Simulation summary

1. A15 V3Pt (space group Pm-3n), +2.4% biaxial strain in the (001) plane, other dimensions held: GGA-PBEsol frequency of the lowest Γ-point optical mode (negative values denote imaginary frequencies) 83.71 cm-1
2. intermetallic NbWIr2 (space group P4/mmm, #123): r²SCAN (remark: metallic, and in good metals electrons carry most of the heat) K/μ 2.06, v_l 5.39 km s⁻¹, shear wave velocity 2.93 km s⁻¹, Debye sound velocity v_D 3.27 km s⁻¹, Debye temperature 391 K, minimum phonon thermal conductivity 1.0 W/(m K)
3. PbGeTe2 (space group R3m, #160): r2SCAN+rVV10 (remark: without LO-TO splitting) maximum zone-center phonon frequency (no LO-TO splitting) 146 cm-1
4. AgIn3P2Se2 (space group P-4m2), Sn on In's site, site 1d at 0 0 0.5, in the growth that favours it most: r2SCAN+rVV10 with HSE06 band edges defect formation energy at the valence band maximum (q = +1) -0.04 eV, defect formation energy at the valence band maximum (q = 0) 0.89 eV
5. C8H7N5O2 (space group P-1, #2): r2SCAN+rVV10 E_hull 408 meV/atom, E_coh 4.88 eV atom⁻¹, volumetric mass density 1.56 g cm⁻³
6. calcium zirconium nitride CaZrN2 (space group R-3m, #166): GGA-PBEsol atomic volume 13.0 Å^3/atom
7. Cs2KLa3Te3Se3 (space group P1, #1): GGA-PBEsol average ε_∞ 5.916, polarization-averaged long-wavelength refractive index 2.432
8. wurtzite ZnTe (space group P63mc), +2% uniaxial strain along [11-20]: PET-OMAD-S+D3(BJ) (machine-learned potential) atomic volume 27.2 Å^3/atom [experimental value: unstrained ZnTe (P63mc): volume = 27.59 Å³/atom (diffraction)]
9. intermetallic RuCo4Cu4 (space group I4/mmm, #139): SevenNet-l3i5 (machine-learned potential) E_form 0.13 eV atom⁻¹
10. InSb(P2O7)2 (space group Pna2_1, #33): r²SCAN electron effective mass m* 1.10 m_e
11. C9H11N3O2S (space group Cc, #9): r2SCAN+rVV10 average Bader charge of C 0.32 e, average Bader charge of H 0.24 e, average Bader charge of O -1.21 e, average Bader charge of N -1.01 e, average Bader charge of S -0.12 e
12. La6As2PSe3 (space group C2/m, #12): r2SCAN+rVV10 arsenic electric field gradient (V_zz) 1.11 ×10²¹ V/m², η_Q(As) 0.09, As NQCC (absolute value) 8.36 MHz, position of the highest-frequency peak in the arsenic NQR spectrum 4.19 MHz, phosphorus electric field gradient (V_zz) 0.45 ×10²¹ V/m², η_Q(P) 0.26
13. potassium lithium copper hydride K2LiCuH4 (space group Fddd, #70): HSE calculated minimum direct energy gap 3.13 eV, calculated fundamental gap including spin–orbit effects 3.12 eV
14. LaSc2NSe2 (space group P-3m1, #164): r²SCAN atomic volume 19.1 Å^3/atom
15. monoclinic HfO2, Nb_{Hf}–Sc_{Hf} complex: HSE (remark: the host may rearrange around Sc_Hf(+1)) E_bind for Fermi level at the host's own trapped hole's level (energy released on pairing) -0.06 eV
16. BaLaAuSe2S (space group Cmcm, #63): r2SCAN and r2SCAN+rVV10 electronic dielectric constant 7.05, RI 2.66, double refraction 0.163, sub-bandgap reflectance 0.205, electronic dipole polarizability 25.9 Å³ per formula unit, highest polar longitudinal optical phonon frequency 261 cm-1
17. FrRbK2BrCl3 (space group Pm): MS1 E_form -2.02 eV atom⁻¹
18. manganese indium chromium sulfide MnIn2Cr2S6 (space group C2/m, #12): r²SCAN largest magnetic moment from the spin density integrated over an atomic sphere 4.21 μ_B
19. LiNbSe3 (space group Cc): r²SCAN calculated minimum direct energy gap 0.83 eV
20. magnesium zirconium oxide MgZr4O9 (space group C2/m, #12), T = 600 K: r²SCAN median mean free path (MFP) of heat-conducting phonons 9.3 nm, median group speed of heat-conducting phonon modes 3.6 km s⁻¹, median phonon scattering time for heat-carrying modes 2.5 ps
21. NaCu(SO4)F (space group C2/c, #15): r2SCAN+U bulk modulus 58 GPa
22. scandium selenide Sc2Se3 (space group R-3m, #166): r2SCAN+rVV10 electron effective mass in the ab plane 0.63 m_e, electron effective mass along [001] 0.99 m_e
23. C13H9N3O2 (space group P2_1, #4): r2SCAN+rVV10 modulus of elasticity in shear 6.7 GPa, elastic modulus (E) 17.1 GPa, Poisson's ratio 0.27, volumetric mass density 1.56 g cm⁻³, bulk modulus under hydrostatic loading 12.3 GPa, universal anisotropic index 0.53
24. hexagonal Pd2Ge (space group P-62m, #189): r²SCAN E_form -0.52 eV atom⁻¹
25. ZnGeAs2 (101) on top of InGaO3 (11-20): r2SCAN+rVV10 work of separation W_sep 1.04 J/m², shortest interatomic distance across the interface 1.92 Å, dipole potential step across the interface 0.442 eV
26. C14H12O2Se (space group C2/c): r2SCAN+rVV10 oxygen electric field gradient (V_zz) 15.6 ×10²¹ V/m², η_Q(O) 0.91, O NQCC (absolute value) 9.63 MHz, position of the highest-frequency peak in the oxygen NQR spectrum 2.58 MHz, selenium electric field gradient (V_zz) -40.3 ×10²¹ V/m², η_Q(Se) 0.98
27. V2Ru5AlB2 (space group P4/mbm): r²SCAN AFM ordering temperature (T_N) 53 K, T_MFA 132 K, spin-wave bandwidth 191 meV
28. CdInSbSe (space group R3m, #160): r2SCAN+rVV10 mean Bader atomic volume of cadmium 24.5 Å3, mean Bader atomic volume of indium 25.3 Å3, mean Bader atomic volume of antimony 40.6 Å3, mean Bader atomic volume of selenium 36.3 Å3
29. ordered SiAs0.5P0.5 (space group R3m, #160): HSE calculated minimum direct energy gap 2.53 eV
30. ordered In0.25Ga1.75O3 (space group P-1, #2), In_{i}: HSE (remark: further charges may be stable) (2+/+) double donor level above the valence band 3.35 eV, (2+/+) double donor level below the conduction band 0.59 eV, (+/0) donor level above the valence band 3.91 eV, (+/0) donor level below the conduction band 0.03 eV
31. barium thulium copper oxide Ba2TmCu3O6 (space group P4/mmm, #123): r2SCAN shifted to the HSE06 gap n_o(589 nm) 2.43, n_c(589 nm) 2.00
32. strontium aluminum tantalum oxide SrAlTaO5 (space group C2/c, #15): r²SCAN 1D u_rms(Sr) at 298 K 0.101 Å, 1D u_rms(Al) at 298 K 0.065 Å, 1D u_rms(Ta) at 298 K 0.060 Å, 1D u_rms(O) at 298 K 0.084 Å